compound & symmetry & case & functional & remark & result & measured \\
\hline
CsFeTiO4 & Pmma, no. 51 & - & r2SCAN+U & - & calculated minimum direct band gap 3.60 eV & - \\
NaZnGe & P4/nmm, no. 129 & - & optB88-vdW & - & volume 20.1 Å3/atom & - \\
w-BN & P63mc & +1.6% biaxial strain in the (11-20) plane & DFT-PBEsol & - & directional harmonic mean hole mass ⟨1/mh*⟩⁻¹ 0.684 m₀; Voigt–Reuss–Hill shear modulus 369.2 GPa; Young's modulus E in the Hill approximation 816.6 GPa; strain energy Es 9.344 meV/atom; average in-plane stress (tensile positive) 15.60 GPa & unstrained BN (zincblende, F-43m): shear modulus 399 GPa (single crystal, Brillouin scattering); unstrained BN (α, P63/mmc): Young's modulus 84.83 GPa (ceramic, 298 K, hot-pressed, parallel to pressing direction) \\
Lu5Sc3Te & P-62m, no. 189 & - & DFT-r2SCAN & - & calculated energy gap 0.00 eV & - \\
rubidium auride & Pm-3m, no. 221 & - & DFT-PBE & - & electron effective mass in the lightest direction 0.27 m₀; heaviest principal electron mass 0.27 m₀; m*_DOS,e 0.70 m₀; energy separation to the next conduction band at the CBM 4.34 eV; smallest splitting between the lowest and next conduction bands near the conduction band minimum 4.20 eV; smallest principal effective mass of holes 0.23 m₀ & - \\
Hf3Nb3C2N4 & C2/m, no. 12 & - & PET-OMat-S (machine-learned potential) & without LO-TO splitting & top zone-centre optical mode 626 cm-1 & - \\
NiCuAl (110) & Imm2, no. 44 & film 10.5 angstroms in thickness & DFT-PBE & - & D(E) averaged from about 0.2 eV below to about 0.2 eV above EF 0.488 states/eV per atom & - \\
ordered Sc0.5Al0.5N & P3m1, no. 156 & - & DFT-PBE & - & low-frequency dielectric constant 11.9 & - \\
CsBaSb & P4/nmm, no. 129 & - & an optimally tuned hybrid (PBE-based) & - & optimally tuned short-range exact-exchange fraction 30.3 %; Wannier spread Ω of the orbital used for tuning 5.68 Å² & - \\
strontium dinitrate & Pa-3, no. 205 & - & DFT-HSE06 & - & calculated energy gap 5.87 eV & - \\
SrSiB2N4 & P31c, no. 159 & - & DFT-r2SCAN & - & D_calc 3.93 g/cm^3; cohesive energy per atom 6.06 eV/atom & - \\
La2Co3Te & R-3m, no. 166 & - & DFT-r2SCAN & - & largest site-resolved magnetic moment 1.45 μ_B; saturation magnetic polarisation Js 0.00 T; magnitude of the spin polarisation of the Fermi-level density of states 0.0 %; energy of the lowest non-ferromagnetic order relative to the ferromagnetic state -7 meV per magnetic atom & - \\
PdReCl6 & P-31c, no. 163 & - & r2SCAN+rVV10 & - & calculated minimum direct band gap 1.46 eV & - \\
Cs2Ag2SnTe4 & Ibam, no. 72 & - & r2SCAN+rVV10 & - & D_calc 5.63 g/cm^3; cohesive energy per atom 3.01 eV/atom & - \\
KCrSe2 & R-3m & +1.5% biaxial strain in the (0001) plane & DFT-PBEsol & - & calculated energy gap 0.81 eV & - \\
LiNbN2 & P2/m, no. 10 & - & r2SCAN+rVV10 & - & heat of formation -1.08 eV/atom & - \\